{"compound": "Zn₂(NH₂)Br₃", "space_group": "No. 7", "method": "r2SCAN+rVV10", "calculated minimum direct energy gap [eV]": 3.72}
{"compound": "Ga₂(HPO₃)₃·H₂O", "space_group": "No. 1", "method": "DFT (PBE)", "calculated minimum direct energy gap [eV]": 4.69}
{"compound": "orthorhombic CaHfO3", "space_group": "Pnma", "method": "hybrid DFT (HSE06)", "calculated minimum direct energy gap [eV]": 6.15}
{"compound": "Mg₂TiO₄", "space_group": "No. 74", "method": "DFT (r2SCAN)", "calculated minimum direct energy gap [eV]": 3.88}
{"compound": "fergusonite SmNbO₄", "method": "hybrid DFT (HSE06)", "remark": "4f levels left out", "calculated minimum direct energy gap [eV]": 5.35, "lab value": "band gap = 4.95 eV (monoclinic fergusonite, powder, UV-vis diffuse reflectance)"}
{"compound": "RbTl₄F₅", "space_group": "No. 139", "method": "HSEsol", "calculated minimum direct energy gap [eV]": 3.64, "calculated density [g/cm3]": 7.61, "energy above the lowest-energy combination of other phases [meV per atom]": 50}
{"compound": "LiZnVO4", "space_group": "Cmcm", "method": "hybrid DFT (HSE06)", "calculated minimum direct energy gap [eV]": 4.64}
{"compound": "ferroelectric KDP (KH₂PO₄)", "method": "r2SCAN+rVV10", "calculated minimum direct energy gap [eV]": 6.29, "lab value": "KH2PO4 (tetragonal paraelectric, I-42d): band gap = 7.6 eV"}
{"compound": "AlTiO3", "space_group": "R32", "method": "hybrid DFT (HSE06)", "calculated minimum direct energy gap [eV]": 1.63}
{"compound": "BiAu₃Br₆", "space_group": "No. 148", "method": "hybrid DFT (HSE06)", "calculated minimum direct energy gap [eV]": 3.34}
{"compound": "SrSnP₂Se₆", "space_group": "No. 4", "method": "hybrid DFT (HSE06)", "calculated minimum direct energy gap [eV]": 2.76}
{"compound": "In₂Se₃", "space_group": "No. 160", "method": "hybrid DFT (HSE06)", "calculated minimum direct energy gap [eV]": 1.48, "lab value": "band gap = 1.25 eV (alpha (3R), rhombohedral layered, 300 K, scanning tunnelling spectroscopy)"}
{"compound": "PbTeI₆", "space_group": "No. 146", "method": "hybrid DFT (HSE06)", "calculated minimum direct energy gap [eV]": 2.20}
{"compound": "LiThCuAs₂", "space_group": "No. 156", "method": "hybrid DFT (HSE06)", "calculated minimum direct energy gap [eV]": 1.46, "calculated band gap with SOC [eV]": 0.82}
{"compound": "K₃VO₄", "space_group": "No. 62", "system": "no spin", "method": "DFT (r2SCAN)", "calculated minimum direct energy gap [eV]": 4.42}
{"compound": "ottemannite Sn₂S₃", "method": "hybrid DFT (HSE06)", "calculated minimum direct energy gap [eV]": 1.32, "calculated band gap with SOC [eV]": 1.24, "lab value": "band gap = 1.15 eV (powder, optical measurement)"}
{"compound": "MgZnTe2", "space_group": "I-42d", "method": "DFT (PBE)", "calculated minimum direct energy gap [eV]": 1.69}
{"compound": "MnNb₂O₆", "space_group": "No. 146", "method": "DFT (PBE)", "calculated minimum direct energy gap [eV]": 1.33}
{"compound": "layered hexagonal AlN", "space_group": "No. 194", "method": "hybrid DFT (HSE06)", "calculated minimum direct energy gap [eV]": 4.77, "calculated density [g/cm3]": 3.52, "energy above the lowest-energy combination of other phases [meV per atom]": 107, "lab value": "AlN (2H, P63mc): density = 3.26 g/cm³; AlN (F-43m): smallest direct gap = 5.93 eV (film, spectroscopic ellipsometry)"}
{"compound": "InAl4P5", "space_group": "I-4", "method": "r2SCANh", "calculated minimum direct energy gap [eV]": 2.89, "calculated density [g/cm3]": 2.94, "energy above the lowest-energy combination of other phases [meV per atom]": 2}
{"compound": "SrHgCl4", "space_group": "I41/a", "method": "hybrid DFT (HSE06)", "calculated minimum direct energy gap [eV]": 4.16}
{"compound": "tetragonal AgI", "space_group": "No. 129", "method": "hybrid DFT (HSE06)", "calculated minimum direct energy gap [eV]": 2.38, "lab value": "AgI (P63mc): band gap = 2.8 eV"}
{"compound": "NaZnP", "space_group": "No. 62", "method": "hybrid DFT (HSE06)", "calculated minimum direct energy gap [eV]": 2.04}
{"compound": "LiHfPtIn", "space_group": "No. 216", "method": "hybrid DFT (HSE06)", "calculated minimum direct energy gap [eV]": 2.29}
{"compound": "MnGeCl₄", "space_group": "No. 43", "method": "r2SCAN+U", "calculated minimum direct energy gap [eV]": 3.36}
{"compound": "LiInSnTe₄", "space_group": "No. 82", "method": "hybrid DFT (HSE06)", "calculated minimum direct energy gap [eV]": 1.06}
{"compound": "Ac₂HAsO₂", "space_group": "No. 44", "method": "hybrid DFT (HSE06)", "calculated minimum direct energy gap [eV]": 1.70}
{"compound": "SiClF₂", "space_group": "No. 2", "method": "hybrid DFT (HSE06)", "calculated minimum direct energy gap [eV]": 2.91}
{"compound": "Ag₂PbTe₂", "space_group": "No. 164", "method": "r2SCAN+rVV10", "calculated minimum direct energy gap [eV]": 1.07}
{"compound": "chalcopyrite AgGaSe₂", "method": "r2SCAN+rVV10", "calculated minimum direct energy gap [eV]": 0.84, "lab value": "band gap = 1.8 eV (chalcopyrite, 298 K, direct)"}
{"compound": "kesterite-type Cu₂ZnSnS₄", "method": "hybrid DFT (HSE06)", "calculated minimum direct energy gap [eV]": 1.34}
{"compound": "NaLaS2", "space_group": "R-3m", "method": "r2SCAN+rVV10", "calculated minimum direct energy gap [eV]": 3.09}